Calculated properties

Calculations on HfZrCo (space group Fmmm) with r2SCAN yield a partial DOS of Hf 5d states at E_F per eV and Hf atom of 0.70, a partial DOS of Zr 4d states at E_F per eV and Zr atom of 0.70 and a partial DOS of Co 3d states at E_F per eV and Co atom of 0.49.

With HSE06+D3, we obtain for Bi2STeCl2 (space group P3m1) (-1% uniaxial strain parallel to [0001]) a V/N of 31.0 A^3/atom.

Calculations on Mo6Fe5BeB6 (space group P2_1/m) (double counting: fixed, bands: r2scan, kelvin: 600) with r2SCAN+DMFT at 600 K with a fixed double counting, paramagnetic yield a DMFT spectral gap in the paramagnetic state of 0.0 eV, a largest long-lived local moment along one axis in paramagnetic DMFT of 0.90 Bohr magnetons and a largest equal-time local moment along one axis in DMFT of 1.91 Bohr magnetons.

With r2SCAN+rVV10, we obtain for La3Au3Sb4 (space group I-43d) (at 600 kelvin) a third-order anharmonic force in classically sampled thermal configurations as a percent of the harmonic force of 27 and a tunnelling contribution as a percentage of thermal conductivity of 17.

With r2SCAN, we obtain for CuZrSnS4 (space group Imma) an incompressibility of 73 GPa.

With r2SCAN+rVV10, we obtain for Ba2Sr4PbBiON (space group Pmmm) a magnetization M of 0.00 Bohr magnetons per atom.

Calculations on CuAu-I-type MnPd (-2.25% uniaxial strain parallel to [110]) with r2SCAN yield a V/N of 14.9 A^3/atom. In the lab, unstrained MnPd (P4/mmm) shows a volume of 14.84 Å³/atom (diffraction).

With r2SCAN+rVV10, we obtain for ordered ZnSnSb1.5P0.5 (space group C2) (at 600 kelvin) a phonon frequency at which cumulative κ_lat reaches 50% of the total of 35 cm-1 and a phonon frequency at which cumulative κ_lat reaches 90% of the total of 79 cm-1.

With HSE06, we obtain for the (210) surface of MgZn3S4 (space group P-43m) (ending in Mg (out of MgZn) over half a plane of S, half a plane of Zn and 2 S, from the bulk band edges) a surface electron affinity of 3.26 eV.

With r2SCAN, we obtain for Sr5Sn4 (space group C2/m) an imaginary part of the dielectric constant due to interband transitions at 0.5 eV of 6.2, an imaginary part of the dielectric constant due to interband transitions at 0.75 eV of 7.3, an imaginary part of the dielectric constant due to interband transitions at 1 eV of 7.3, an imaginary part of the dielectric constant due to interband transitions at 1.25 eV of 12, an imaginary part of the dielectric constant due to interband transitions at 1.5 eV of 13 and an imaginary part of the dielectric constant due to interband transitions at 2 eV of 17.

Calculations on Ba2CeUSe6 (space group P21/c) with r2SCAN+rVV10 yield a modulus of the Ce atomic spin moment with SO coupling of 0.97 Bohr magnetons, a modulus of the U atomic spin moment with SO coupling of 1.21 Bohr magnetons and a total spin magnetic moment with spin-orbit coupling of 0.06 μB per formula unit.

Calculations on Sr2BiGaS5 (space group Cmc2_1) with r2SCAN+rVV10 yield a magnitude of the Ga quadrupole coupling constant of 17.6 MHz and a highest-frequency Ga NQR line of 8.94 MHz.

Calculations on the (11-20) TaVN surface (space group P3m1) (t_film = 4.5 Å) with PET-OMat-S (machine-learned potential) yield a surface formation energy of 2.67 J/m^2.

Calculations on P63mc AlN(10-10) on P63mc BeO(10-10) with r2SCAN+rVV10 with HSE06 band edges yield a valence band step from BeO to AlN of 1.82 eV and a conduction band step from BeO to AlN of -2.14 eV.

Calculations on Y2TiAl (space group P3) with r2SCAN yield a V/N of 24.3 A^3/atom.

Calculations on V2O3(SeO4)2 (space group C2/c) with r2SCAN yield a bulk-to-shear modulus ratio of 1.35, a longitudinal speed of sound of 4.43 km/s, a transverse acoustic velocity of 2.70 km/s, a mean sound velocity v_m of 2.98 km/s, a Debye characteristic temperature of 377 K and a minimum lattice thermal conductivity of 0.99 W/(m K).